When the (100) surface of chromium(VI) oxide (CrO₃) (Ama2, #40) (top layer half a plane of CrO₂, then O) is calculated with r2SCAN+rVV10, the out-of-plane displacement of outer chromium atoms (positive away from the slab centre) is -0.84 angstrom.
We ran HSE06 + spin-orbit coupling on holes in Ga₂InN₃ (Cc, #9) and found that its thermoelectric power at 600 K and a carrier density of 1e+18 cm⁻³ is 712 μV/K, its thermoelectric power at 600 K and a carrier density of 1e+19 cm⁻³ is 514 μV/K, its thermoelectric power at 600 K and a carrier density of 1e+20 cm⁻³ is 319 μV/K and its thermoelectric power at 600 K and a carrier density of 1e+21 cm⁻³ is 142 μV/K.
We ran PBE0 on Al₄AsSb₃ (Pmm2, #25) (remark: doubtful: it includes the strain energy of another functional's geometry) and found that its energy per atom referenced to the I4̄2m atomic arrangement is 4.254 meV/atom.
We ran r2SCAN+rVV10 on In₃Sc₃Te₈U (R3̄m, #166) and found that its average QTAIM charge of Sc is 1.66 e, its average QTAIM charge of In is 0.59 e, its average QTAIM charge of U is 1.73 e and its average QTAIM charge of Te is -1.06 e.
When HfC on top of AlGaN₂(101̄0) is calculated with r²SCAN, the γ_int is 1.98 J/m^2.
We ran HSE06 on Pb3HgSSe3 (Cm) and found that its mean Hg-site bond distance (CN = 6) is 3.201 angstrom.
When As₂CaMg₂ (P3̄m1, #164) (for T = 300 K) is calculated with r²SCAN, the frequency ω at which the normalized cumulative κL reaches 50% is 81 cm-1 and the frequency ω at which the normalized cumulative κL reaches 90% is 140 cm-1.
We ran r²SCAN on Zn2SiO4-III (Pnma) (at 300 K) and found that its κL along a is 8.8 W/(m K), its κL,b is 13 W/(m K) and its LTC along the c-axis is 13 W/(m K).
We ran r²SCAN on Sc₂Zn₈Zr (Immm, #71) and found that its mean atomic volume is 16.3 A^3/atom.
We ran r²SCAN on AuPd₃ (I4/mmm, #139) and found that its number of 4d electrons per palladium atom in filled states is 9.3, its band center ε_4d − EF of occupied Pd states is -2.26 eV, its number of 5d electrons per gold atom in filled states is 9.7 and its band center ε_5d − EF of occupied Au states is -3.93 eV.
We ran r2SCAN with HSE06 band edges on the titanium vacancy (VTi) in PTO (PbTiO₃) (C2/c, #15) (crystallographic site 4e, x/a = 0, y/b = 0.7, z/c = 0.25) and found that its (−2/−4) transition level above the valence band is 1.45 eV and its (−2/−4) transition level below the conduction band is 2.40 eV.
When AsFeO₃ScSr₂ (P4/nmm, #129) is calculated with r²SCAN, the nearest-neighbour bond length d(Sc–O) is 1.98 angstrom, the nearest-neighbour bond length d(Sr–O) is 2.40 angstrom and the nearest-neighbour bond length d(Fe–As) is 2.46 angstrom.
When Ag₂BiInS₄ (Pmn2₁, #31) is calculated with r2SCAN+rVV10, the G-modulus is 10.2 GPa, the tensile modulus is 28.3 GPa, the Poisson's ratio σ is 0.39, the volumetric mass density is 5.57 g/cm³, the bulk modulus (K) is 32.6 GPa and the AU is 2.1.
When Co₃FeLa₂ (Cm, #8) is calculated with r²SCAN, the Fermi-level density of states is 0.61 per eV per atom.
We ran HSE06 on the AgAlSTe(110) surface (Cc, #9) (top layer S, then Al, from the bulk band edges) and found that its surface electron affinity χ is 3.74 eV.
We ran HSE06 on Al₃RuTiW (Amm2, #38) and found that its mean atomic volume is 14.7 A^3/atom.
When AlCr₂MnSe₆ (R3, #146) (for T = 300 K) is calculated with r²SCAN (remark: metallic, and in good metals electrons carry most of the heat; the lattice part leaves out scattering by electrons, so may be too high), the lattice thermal conductivity is 4.6 W/(m K), the isotopically pure lattice thermal conductivity is 4.6 W/(m K), the lattice thermal conductivity of a polycrystal with 100 nm grains is 3.1 W/(m K), the phonon thermal diffusivity is 2.4 mm²/s, the ρc_v is 1.90 MJ/(m³ K) and the anharmonic linewidth/frequency (heat-capacity-weighted, %) is 1.6.
When Cu₂Ga₈Pd (C2/m, #12) is calculated with r²SCAN, the absorption cross section per particle volume (C_abs/V) for a small sphere immersed in water, 400 to 700 nm is 8.1 μm²/μm³ and the absorption cross section per particle volume (C_abs/V) for a small sphere immersed in water, 700 to 1350 nm is 1.8 μm²/μm³.
We ran r²SCAN on Cu2FeSiS4 (I-42m) and found that its lattice vibrational free energy at 50 K is 44 meV/atom, its lattice vibrational free energy at 100 K is 41 meV/atom, its lattice vibrational free energy at 200 K is 27 meV/atom, its lattice vibrational free energy at 298 K is 2 meV/atom, its lattice vibrational free energy at 600 K is -112 meV/atom and its lattice vibrational free energy at 1000 K is -321 meV/atom.
When Sc4MgAgGa2 (R-3m) is calculated with r²SCAN, the average QTAIM charge of Sc is 1.37 e, the average QTAIM charge of Mg is 1.07 e, the average QTAIM charge of Ag is -1.62 e and the average QTAIM charge of Ga is -2.46 e.
When BaGeMg (P2₁3, #198) is calculated with r2SCAN + spin-orbit coupling, the energy separation of the spin-split valence bands is 8 meV and the conduction-electron spin splitting is 0.00 meV.
When o-silicon phosphide is calculated with optB86b-vdW, the mean atomic volume is 20.6 A^3/atom. Measurements on it find a volume of 20.64 Å³/atom (293 K, diffraction).
We ran r2SCAN+rVV10 on amorphous Ta₀.₅₂Ba₀.₁₉La₀.₁₇Ge₀.₁₂O₁.₉₈₅ (remark: a learned potential made the glass) and found that its gravimetric density is 6.881 g/cm³, its tensile modulus is 73.5 GPa, its cation coordination number (mean) is 6.33, its mean bond length ⟨d⟩ is 2.277 angstrom and its formation energy is -3.12 eV per atom.
When chromic sulfate (Cr₂(SO₄)₃) (R3̄, #148) is calculated with HSE06, the largest absolute integrated magnetization in any Cr atomic sphere is 2.45 Bohr magnetons.